DFT results

With r²SCAN, we obtain for Ta2NbCo9 [R-3m] a formation energy per atom of -0.06 eV atom⁻¹.
Calculations on p-type transport in monoclinic Mg4ZnO5 [C2/m] with r2SCAN + SOC yield an absolute Seebeck coefficient S(T = 900 K) at doping level N = 1e+18 cm⁻³ of 845 uV/K, an absolute Seebeck coefficient S(T = 900 K) at doping level N = 1e+19 cm⁻³ of 647 uV/K, an absolute Seebeck coefficient S(T = 900 K) at doping level N = 1e+20 cm⁻³ of 449 uV/K and an absolute Seebeck coefficient S(T = 900 K) at doping level N = 1e+21 cm⁻³ of 253 uV/K.
With r²SCAN, we obtain for amorphous Zr51Si29N20 (remark: a learned potential made the glass) a density of 5.663 g cm⁻³, a mean coordination number of 10.23, an average bond length of 2.843 angstrom and an energy of formation ΔE_f of -0.969 eV atom⁻¹.
Calculations on orthorhombic GdIrGe [Pnma] with r²SCAN yield a net magnetization of 0.00 μ_B/atom.
With r²SCAN, we obtain for tetragonal SrPtZnSi2 [I-4m2] a D(E_F) with spin-orbit interaction of 0.30 per eV per atom.
With r²SCAN, we obtain for rhombohedral Y3Ni8Ag [R3m] a stiffness coefficient c11 of 218 GPa, a stiffness coefficient c12 of 98.2 GPa, a stiffness coefficient c13 of 89.0 GPa, a stiffness coefficient c33 of 225 GPa, a stiffness coefficient c44 of 51.3 GPa and a stiffness coefficient c14 of -7.5 GPa.
With r2SCAN+U, we obtain for a trigonal Sr3LaAgMn2O9(2-1-11) slab [P3] a specific surface energy of 1.18 J/m^2.
With r²SCAN, we obtain for triclinic Ca2CrN3 [P-1] a stiffness coefficient c24 of 2.0 GPa, a stiffness coefficient c25 of -0.2 GPa, a stiffness coefficient c26 of 4.2 GPa, a stiffness coefficient c34 of 16.2 GPa, a stiffness coefficient c35 of 3.9 GPa and a stiffness coefficient c36 of 6.3 GPa.
With r2SCAN+rVV10, we obtain for orthorhombic Sb2O2(SO4) [P2_12_12] an electron effective mass along b of 0.60 m_0, a c-axis electron effective mass of 1.6 m_0 and an electron m* (∥ a) of 1.8 m_0.
Calculations on monoclinic K3NaTh2O6 [C2/c] with r²SCAN yield a dE_g/dP of 95.5 meV/GPa, a calculated band gap volume deformation potential of -5.90 eV, a calculated hydrostatic deformation potential of the lowest direct gap (dE/d ln V) of -5.90 eV and a K of 61.8 GPa.
With r2SCAN, Reuss's bound at 300 K, we obtain for orthorhombic FeCo2Sn3 [Pmma] a r2SCAN Reuss-averaged bulk modulus at room temperature of 91.8 GPa.
Calculations on orthorhombic Fe4O5 [Cmcm] with PBEsol (remark: not the ground state) yield an average volume per atom of 9.3 Å^3/atom. Measurements on it find a volume of 9.94 Å³/atom (diffraction).